RPBE gives the (10-12) surface of PrNiP (P63/mmc, hexagonal) a RPBE energy of CH4 fragments coadsorbed on neighboring sites of 0.50 eV. r2SCAN gives rock-salt CaS (Fm-3m) (+1.6% biaxial strain in the (111) plane) a computed minimum direct band gap of 3.596 eV. Measurements on unstrained CaS (Fm-3m) find a smallest direct gap of 5.3 eV. r2SCAN gives body-centered cubic K a ρ(300 K) of 3.4 uOhm cm. As measured, K (Im-3m) has a resistivity of 7 μΩ cm (bcc). GLLB-SC gives Sn2PbSeTe2 (P3m1, trigonal) (remark: doubtful) a direction-averaged hole mass mh (harmonic mean) of 0.092 mₑ. PET-OMat-S (machine-learned potential) gives the (10-10) surface of hexagonal close-packed La (6.3 Å thick layer) a surface energy of 0.60 J m-2. r2SCAN gives LiCoAs (P-62m, hexagonal) a mean atomic volume of 13.2 Å³/atom. r2SCAN predicts that Y12Ni5Si2 (Imm2, orthorhombic) has a maximum on-site magnetic moment of 0.12 Bohr magnetons, a saturation magnetization of 0.02 T, a spin polarization ratio at the Fermi energy (absolute value) of 0.0 % and a lowest energy among non-FM spin configurations, referenced to FM of 4 meV per magnetic atom. PBEsol gives ordered In0.75Ga0.25P (P-4m2, tetragonal) a me* of 0.06 mₑ. PET-MAD, anharmonic (SCPH), on a structure that the potential relaxed and DFT didn't gives LiBF4 (I-4) (temperature: 300) a minimum static SCPH frequency in the supercell at room temperature with a machine-learning interatomic potential of -16 cm⁻¹, a lowest static phonon frequency among unit-cell-doubling modes at room temperature from SCPH using a machine-learning interatomic potential of -16 cm⁻¹, a static-limit frequency of the softest q = 0 optical phonon (if polar) at room temperature from SCPH with a machine-learned force field of 46 cm⁻¹ and an anharmonicity measure σ^A at room temperature (SCPH, MLIP) of 0.37. PBE gives rock-salt CaTe (Fm-3m) a mean atomic volume of 32.7 Å³/atom. Experimentally, it has a volume of 31.93 Å³/atom (diffraction). r2SCAN+U+rVV10 predicts that zircon-type YCrO4 has a maximum on-site magnetic moment of 0.80 Bohr magnetons, a saturation magnetization of 0.15 T and a lowest energy among non-FM spin configurations, referenced to FM of 5 meV per magnetic atom. HSE06 gives Cs2TlRhF6 (Fm-3m, cubic) a computed VBM–CBM gap of 4.34 eV. r2SCAN gives Lu2MgRu (P4/mmm) a calculated density of 8.78 g/cm^3, a signed distance to the hull of all other phases (positive above) of -16 meV/atom, an energy of cohesion of 4.54 eV atom⁻¹ and a Fermi-level density of states of 0.43 per eV per atom. HSE06 predicts that BaPO3 (P321, trigonal) has a computed min. direct gap of 6.65 eV. r2SCAN predicts that HfZr2N3 (Immm, orthorhombic) has a calculated density of 9.37 g/cm^3, a signed distance to the hull of all other phases (positive above) of 35 meV/atom, an energy of cohesion of 7.28 eV atom⁻¹ and a Fermi-level density of states of 0.31 per eV per atom. r2SCAN predicts that UPtGe (Imm2) has a mean atomic volume of 20.1 Å³/atom. When UPtGe (Imm2) is measured, the volume is 19.36 Å³/atom (diffraction). PBEsol gives zinc blende CdTe a me* of 0.05 mₑ. Experiment gives it an electron mass of 0.11 m_e (zincblende, 300 K). r2SCAN+rVV10 predicts that EuSbS2F (P4/nmm) has a calculated density of 5.71 g/cm^3, a signed distance to the hull of all other phases (positive above) of -26 meV/atom, an energy of cohesion of 4.42 eV atom⁻¹ and a Fermi-level density of states of 1.01 per eV per atom. PBEsol gives Cu3Au-type TiPt3 a mean atomic volume of 14.8 Å³/atom. In the lab, TiPt3 (Pm-3m) shows a volume of 14.80 Å³/atom (diffraction). r2SCAN+U predicts that BaFeBO4 (P312, trigonal) has a mean atomic volume of 13.4 Å³/atom. r2SCAN predicts that Na3Mg (Pm-3m, cubic) has a calculated density of 1.19 g/cm^3, a signed distance to the hull of all other phases (positive above) of 99 meV/atom, an energy of cohesion of 1.14 eV atom⁻¹ and a Fermi-level density of states of 0.45 per eV per atom. r2SCAN+rVV10 predicts that TaS2 (C2/m, monoclinic) has a net magnetization of 0.00 μB per atom. r2SCAN gives CsCl-type TbTl a calculated density of 11.16 g/cm^3, a signed distance to the hull of all other phases (positive above) of 17 meV/atom and a Fermi-level density of states of 0.66 per eV per atom. r2SCAN predicts that Fe12NiN4 (Im-3, cubic) has a maximum on-site magnetic moment of 2.68 Bohr magnetons, a saturation magnetization of 0.79 T, a spin polarization ratio at the Fermi energy (absolute value) of 6 % and a lowest energy among non-FM spin configurations, referenced to FM of -5 meV per magnetic atom. PET-MAD-S 1.6 (machine-learned potential) gives B2 IrAl (Pm-3m) (at 2 GPa) a mean atomic volume of 13.3 Å³/atom. r2SCAN+rVV10 predicts that La2Ir2I (P-6m2, hexagonal) has a ΔHf of -1.09 eV atom⁻¹. r2SCAN gives antifluorite Na2O a calculated density of 2.48 g/cm^3, a signed distance to the hull of all other phases (positive above) of -383 meV/atom and an energy of cohesion of 3.02 eV atom⁻¹. Experimentally, it has a density of 2.36 g/cm³ and a cohesive energy of 210.3 kcal/mol. GFN1-xTB (tight binding) predicts that rock salt PbTe has an isotropic shear modulus μ (Hill approximation) of 49.60 GPa, an E_Hill of 127.0 GPa, a C11 of 319.0 GPa, a C12 of -15.06 GPa, a C44 of 14.91 GPa and a polycrystalline Poisson's ratio ν (Hill average) of 0.280. Experimentally, it has a shear modulus of 22.6 GPa, a Young's modulus of 56 GPa (cubic, polycrystal, 293 K, isotropic average from single-crystal data), a C11 of 107.2 GPa (302 K, ultrasonic pulse-echo), a C12 of 4.38 GPa (10 K, measured by Houston et al.), a C44 of 13.4 GPa (at 303 K) and a Poisson's ratio of 0.27 (cubic, polycrystal, 293 K). r2SCAN predicts that Sr6YCu3 (P-3m1, trigonal) has a ΔHf of -0.10 eV atom⁻¹. r2SCAN predicts that VCoGe (F-43m, cubic) has a calculated density of 7.41 g/cm^3, a signed distance to the hull of all other phases (positive above) of -95 meV/atom and an energy of cohesion of 4.80 eV atom⁻¹. PBEsol gives CoIrIn2 (Fm-3m, cubic) a mean atomic volume of 15.8 Å³/atom. PBEsol gives α-B (R-3m) (-2.4% biaxial strain in the (10-10) plane) a unit-cell edge length c of 12.21 angstrom, a calculated density of 2.612 g/cm^3, a nearest-neighbor distance averaged over all atoms of 1.696 angstrom, a shortest center-to-vertex distance in the B coordination polyhedron of 1.633 angstrom, a first-shell B bond distance (max.) of 1.994 angstrom and an ε⊥ (normal to the (10-10) plane) of 0.787 %. When unstrained B (α-rhombohedral, R-3m) is measured, a = 4.908, c = 12.567 Å (hexagonal axes). When unstrained B (β-rhombohedral, R-3m) is measured, the density is 2340 kg/m³.